Computed values

At the r2SCAN+rVV10+SOC level, the (010) face of AlTa$_3$ (space group Cmcm) (14.2 Å film) shows a work function of 4.6 eV.
According to r2SCAN, the (10$\bar{1}$1) face of SnRu$_4$Ta$_2$Ge (space group P$\bar{3}$m1) has a work function of 4.3 eV.
According to r2SCAN+rVV10, the (0001) face of 2H-tantalum(IV) selenide (space group P6$_3$/mmc) has a work function of 5.6 eV. Experiment gives TaSe2 (P63/mmc) a work function of 5.5 eV (film, 4 layers, in-situ ultraviolet photoemission).
According to r2SCAN, the (102) surface of BaPt2As2 (space group P4/nmm) has a work function of 3.9 eV.
According to r2SCAN+rVV10, the (11$\bar{2}$0) face of LaBaTe$_2$ (space group R$\bar{3}$m) (7.0 Å film) has a work function of 2.6 eV.
At the r2SCAN level, the (116) face of Mo$_4$Ta (space group I4/mmm) shows a work function of 3.9 eV.
At the r2SCAN level, the (411) face of Th$_8$Nd (space group I4/mmm) shows a work function of 3.3 eV.
At the r2SCAN level, the (100) face of Al$_4$Zn$_2$Ca$_3$ (space group C2/m) (top layer Ca, then Zn) shows a work function of 2.3 eV.
At the HISS level, the (010) face of In$_4$Ba$_3$Ge$_2$ (space group C2/m) (9.5 Å film) shows a work function of 3.5 eV.
At the r2SCAN level, the (111) surface of MnGaAl2 (space group I4/mmm) shows a work function of 4.2 eV.
At the r2SCAN level, the (312) face of CuAl2-type NiZr$_2$ (no spin) shows a work function of 3.8 eV.
At the r2SCAN level, the (0001) surface of Sc8Se (space group P-62m) (ending in Sc3Se over 5 Sc) shows a work function of 2.9 eV.
According to PBEsol, the (21$\bar{3}$1) face of Re$_3$Si (space group R$\bar{3}$c) has a work function of 4.8 eV.
According to r2SCAN, the (010) surface of YFe4Si (space group Cmmm) (ending in Fe over 2 Fe) has a work function of 4.1 eV.
According to r2SCAN+rVV10, the (10-1) surface of AuCrTe4 (space group P2/m) (ending in half a plane of Cr over Te) has a work function of 5.0 eV.
According to r2SCAN, the (001) face of InNi$_2$Zr$_2$Sb (space group I$\bar{4}$2d) (top layer 2 Ni, then Zr$_2$InSb) has a work function of 3.9 eV.
At the PBEsol level, the (100) face of Fe$_4$YbGe$_2$ (space group P4$_2$/mnm) (10.6 Å film) shows a work function of 4.5 eV.
At the r2SCAN level, the (100) face of Ti$_2$NiS$_4$ (space group C2/m) (top layer 2 S, then Ti) shows a work function of 5.7 eV.
According to r2SCAN+rVV10, the (10$\bar{1}$0) face of NbBaS$_3$ (space group P6$_3$/mmc) has a work function of 3.4 eV.
According to HSE06, a (110) film of Zr2NbIn (about 12 Å thick, with Pb for the outermost In) has a work function of 4.3 eV.
According to PBEsol, the (110) surface of NiCuAl2 (space group P4/mmm) (4.1 Å film) has a work function of 4.8 eV.
According to r2SCAN, the (10$\bar{1}$0) face of ZnMgY (space group P$\bar{6}$2m) (top layer Mg, then Zn) has a work function of 3.7 eV.
According to PBEsol, a (10-11) film of Y4Rh2Au (about 12 Å thick (on the ordered crystal's own axes), with La for the outermost Y) has a work function of 2.6 eV.
At the r2SCAN level, the (001) surface of wilkmanite (Ni3Se4) (space group C2/m) (5.3 Å film) shows a work function of 5.4 eV.